| Formula | Space group | Method | Remark | Result | experiment |
|---|---|---|---|---|---|
| EuCuAs | P6₃/mmc | r²SCAN+rVV10 | - | maximum atomic magnetic moment μ_max 6.81 μ_B; magnetization 1.32 T; magnitude of the spin polarization at the Fermi level 98 %; energy by which FM order is favored over the best competing order 16 meV per magnetic atom | ordered moment 6.95 μB (hexagonal BeZrSi-type, for Eu, 1.5 K, powder neutron diffraction), saturation moment per atom 2.333 μB (hexagonal Ni2In-type, single crystal, in a saturating field, 2 K, vibrating sample magnetometry) |
| ThRh₃B₂ | P6/mmm | r2SCAN | the magnetic order is undecided | maximum atomic magnetic moment μ_max 0.12 μ_B; magnetization 0.04 T; magnitude of the spin polarization at the Fermi level 12 %; energy by which FM order is favored over the best competing order 1.2 meV per magnetic atom | - |
| ThMn₂H₆ | Imm2 | r2SCAN | - | maximum atomic magnetic moment μ_max 3.62 μ_B; magnetization 0.00 T; magnitude of the spin polarization at the Fermi level 0.0 %; energy by which FM order is favored over the best competing order -29 meV per magnetic atom | - |
| VReCl6 | P-31m | r²SCAN+U+rVV10 | - | maximum atomic magnetic moment μ_max 2.23 μ_B; magnetization 0.00 T; energy by which FM order is favored over the best competing order -147 meV per magnetic atom | - |
| Cs₂NdBiO₅ | Imma | r2SCAN | 4f moments left out; the magnetic order is undecided | maximum atomic magnetic moment μ_max 0.38 μ_B; magnetization 0.05 T; magnitude of the spin polarization at the Fermi level 73 %; energy by which FM order is favored over the best competing order 0.0 meV per magnetic atom | - |
| MnCo4Ga | P3m1 | r2SCAN | - | maximum atomic magnetic moment μ_max 3.31 μ_B; magnetization 1.67 T; magnitude of the spin polarization at the Fermi level 59 %; energy by which FM order is favored over the best competing order 108 meV per magnetic atom | - |
| NiAcF6 | C2/m | r²SCAN+U | the magnetic order is undecided | maximum atomic magnetic moment μ_max 0.90 μ_B; magnetization 0.12 T; energy by which FM order is favored over the best competing order 0.0 meV per magnetic atom | - |
| TlCrCl₃ | C2/c | r²SCAN+U | - | maximum atomic magnetic moment μ_max 3.47 μ_B; magnetization 0.37 T; energy by which FM order is favored over the best competing order 4 meV per magnetic atom | - |
| TlMn₃AlO₈ | R3̄m | r2SCAN | the magnetic order is undecided | maximum atomic magnetic moment μ_max 2.55 μ_B; magnetization 0.00 T; energy by which FM order is favored over the best competing order 0.0 meV per magnetic atom | - |
| Li₇Mn₃P₅ | C2 | r2SCAN | - | maximum atomic magnetic moment μ_max 3.92 μ_B; magnetization 0.62 T; magnitude of the spin polarization at the Fermi level 100 %; energy by which FM order is favored over the best competing order 10 meV per magnetic atom | - |
| MnCrO₄ (manganese chromate) | Cmmm | PBE | - | maximum atomic magnetic moment μ_max 2.29 μ_B; magnetization 0.00 T; magnitude of the spin polarization at the Fermi level 0.0 %; energy by which FM order is favored over the best competing order -46 meV per magnetic atom | Mn0.5Cr0.5O2 (alloy, orthorhombically distorted rutile, CaCl2 type, Pnnm): saturation moment per atom 0.107 μB |
| MnTi₄N₅ | I4/m | r2SCAN | - | maximum atomic magnetic moment μ_max 3.54 μ_B; magnetization 0.00 T; magnitude of the spin polarization at the Fermi level 0.0 %; energy by which FM order is favored over the best competing order -35 meV per magnetic atom | - |
| EuNbO₄ (europium orthoniobate) | P2/c | r2SCAN | the magnetic order is undecided | maximum atomic magnetic moment μ_max 5.95 μ_B; magnetization 0.00 T; energy by which FM order is favored over the best competing order 0.0 meV per magnetic atom | - |
| Co₃O₂(BO₃) | P2/m | PBE+U | the magnetic order is undecided | maximum atomic magnetic moment μ_max 2.54 μ_B; magnetization 0.00 T; energy by which FM order is favored over the best competing order -15 meV per magnetic atom | Co3O2(BO3) (Pbam): ordered moment 3.8 μB (for Co, the largest of four cobalt sites, at a low temperature, by neutron diffraction) |
| Ba2CrO3 | Immm | r2SCAN | - | maximum atomic magnetic moment μ_max 2.79 μ_B; magnetization 0.00 T; energy by which FM order is favored over the best competing order -160 meV per magnetic atom | - |
| Fe₂VO₅ | C2/m | r²SCAN+rVV10 | - | maximum atomic magnetic moment μ_max 3.54 μ_B; magnetization 0.05 T; magnitude of the spin polarization at the Fermi level 16 %; energy by which FM order is favored over the best competing order -47 meV per magnetic atom | - |